Benchmark for VCl3 (R-3)

Lattice constant c
- experiment: 17.38 Å (DO5)
- experiment: 17.45 Å (hexagonal, 298 K)
- experiment: 17.34 Å (single crystal)
- calculated, r2SCAN+D4: 17.53 Å
- calculated, DFT-HSE06: 20.21 Å
- calculated, HSEsol: 18.9 Å
- calculated, HSE06+D3: 17.26 Å
- calculated, PBE0: 20.22 Å
- calculated, rev-vdW-DF2: 17.18 Å
- calculated, PBE+D3: 17.34 Å
- calculated, BEEF-vdW: 18.22 Å
- calculated, DFT-r2SCAN: 18.12 Å
- calculated, PBE+D3(BJ): 17.27 Å
- calculated, DFT-PBEsol: 18.27 Å
- calculated, DFT-PBE: 20.1 Å
- calculated, DFT (LDA): 16.76 Å
- calculated, vdW-DF-cx: 17.47 Å

Formation energy
- experiment: -580.8 kJ/mol, or -1.505 eV/atom (formation enthalpy, 298 K, standard value quoted from the CRC Handbook)
- experiment: -143 kcal/mol, or -1.55 eV/atom (formation enthalpy, 298 K)
- calculated, DFT-HSE06: -1.696 eV/atom
- calculated, DFT-PBE: -1.301 eV/atom
- calculated, BEEF-vdW: -1.405 eV/atom
- calculated, DFT-r2SCAN: -1.637 eV/atom
- calculated, DFT (LDA): -1.439 eV/atom
- calculated, SCAN: -1.674 eV/atom
- calculated, r2SCAN+D3: -1.661 eV/atom
- calculated, optB86b-vdW: -1.465 eV/atom
- calculated, r2SCAN+D4: -1.686 eV/atom
- calculated, DFT-PBEsol: -1.312 eV/atom
- calculated, rev-vdW-DF2: -1.426 eV/atom
- calculated, PBE+U: -1.496 eV/atom
- calculated, revPBE+D3: -1.297 eV/atom
- calculated, optB88-vdW: -1.515 eV/atom

Density
- experiment: 2.82 g/cm³ (293 K, pyknometry)
- experiment: 2.87 g/cm³ (X-ray density)
- calculated, DFT-r2SCAN: 2.62 g/cm³
- calculated, rev-vdW-DF2: 2.99 g/cm³
- calculated, PBE+D3(BJ): 2.976 g/cm³
- calculated, r2SCAN+rVV10: 2.92 g/cm³

Cohesive energy
- experiment: 3.76 eV per atom (heats of formation)
- calculated, r2SCAN+rVV10: 3.91 eV/atom
- calculated, DFT-r2SCAN: 3.76 eV/atom

Volume
- experiment: 22.62 Å³/atom (diffraction)
- calculated, MACE-MPA-0 (a learned potential that was trained on PBE), at its own relaxed structure and not DFT's: 25.45 Å³/atom
- calculated, DFT-PBEsol: 23.04 Å³/atom
- calculated, SCAN: 24.01 Å³/atom
- calculated, PBE0: 27.55 Å³/atom
- calculated, r2SCAN+U+rVV10: 23.1 Å³/atom
- calculated, DFT-r2SCAN: 24.49 Å³/atom
- calculated, revPBE+D3: 21.46 Å³/atom
- calculated, DFT-PBE: 28.31 Å³/atom
- calculated, r2SCAN+D4: 23.47 Å³/atom
- calculated, rVV10: 22.26 Å³/atom
- calculated, DFT-HSE06: 27.56 Å³/atom
- calculated, vdW-DF2: 24.27 Å³/atom
- calculated, optB86b-vdW: 21.93 Å³/atom
- calculated, DFT (LDA): 20 Å³/atom

Lattice constant a
- experiment: 6.045 Å (FeCl3 type, X-ray powder diffraction)
- experiment: 6.012 Å (BiI3 type)
- experiment: 6.01 Å (single crystal)
- experiment: 6.02 Å (DO5)
- calculated, LAK: 6.116 Å
- calculated, DFT-PBEsol: 5.91 Å
- calculated, DFT-r2SCAN: 6.125 Å
- calculated, HSE06+D3: 6.017 Å
- calculated, r2SCAN+D4: 6.091 Å
- calculated, SCAN: 6.107 Å
- calculated, DFT (LDA): 5.783 Å
- calculated, PBE+D3(BJ): 5.933 Å
- calculated, rVV10: 5.998 Å
- calculated, DFT-HSE06: 6.147 Å
- calculated, DFT-PBE: 6.247 Å
- calculated, HSEsol: 6.055 Å
- calculated, r2SCAN-L: 6.03 Å
- calculated, PBE0: 6.145 Å